[experimental] Bi2Te3 (rhombohedral tetradymite, R-3m, hexagonal axes, Z = 3, 300 K, hexagonal setting, powder XRD): volume of the unit cell = 505.6 Å³
[experimental] Sc2O3 (Ia-3, 80 atoms per cell): volume of the unit cell = 958.6 Å³
[experimental] C6H2Br2O (P21/c, Z = 4, 100 K, diffraction): volume of the unit cell = 640.3 Å³
[experimental] MgV2O4 (Fd-3m, 56 atoms per cell, diffraction): volume of the unit cell = 591.4 Å³
[experimental] ErInRh (P-62m, Z = 3, diffraction): volume of the unit cell = 185 Å³
[experimental] Nd2MgCu2 (P4/mbm, 10 atoms per cell, X-ray diffraction): volume of the unit cell = 232.6 Å³
[experimental] C8H6BrCl3O (P-1, Z = 2, 293 K, diffraction): volume of the unit cell = 529.2 Å³
[experimental] Cu3AsSe4 (tetragonal, sphalerite-like, I-42m, Z = 2): volume of the unit cell = 339.9 Å³